{"compound": "Cu2SiO3", "space_group": "Cmc21", "method": "GGA-PBEsol", "effective mass of electrons [m₀]": 0.72}
{"compound": "Cs2AgSnBr6", "space_group": "Fm-3m", "method": "r2SCAN+rVV10", "average volume per atom [Å^3/atom]": 33.6}
{"compound": "Li3TaS4", "space_group": "I-42m", "method": "r2SCAN+rVV10", "total magnetic moment per atom [Bohr magnetons per atom]": 0.00}
{"compound": "YIr2Ge2", "space_group": "I4/mmm", "method": "r2SCAN meta-GGA", "average volume per atom [Å^3/atom]": 17.5}
{"compound": "AgPd(SeO4)2", "space_group": "P-1", "method": "r2SCAN meta-GGA", "crystal density [g/cm^3]": 5.04, "cohesion energy [eV/atom]": 3.42}
{"compound": "TlI-type silver chloride", "method": "r2SCAN meta-GGA", "average volume per atom [Å^3/atom]": 20.4, "experiment": "AgCl (Fm-3m): volume 21.33 Å³/atom (diffraction)"}
{"compound": "BeZnS2", "space_group": "P-4m2", "system": "uniaxial [001] strain of -1.2%", "method": "SCAN", "calculated direct band gap [eV]": 3.582}
{"compound": "B2 MgLa", "space_group": "Pm-3m", "system": "uniaxial [001] strain of +2%", "method": "r2SCAN meta-GGA", "DOS within ~0.2 eV of EF [states/eV per atom]": 1.021, "mean Fermi velocity ⟨vF⟩ [10⁵ m/s]": 3.460, "polarization-averaged intraband plasma energy [eV]": 3.582, "intraband plasma frequency ωp (E ∥ ab) [eV]": 3.519, "Drude plasma frequency for light polarized along c [eV]": 3.705, "product of resistivity and electron mean free path, averaged over directions [10⁻¹⁶ Ω m²]": 15.68}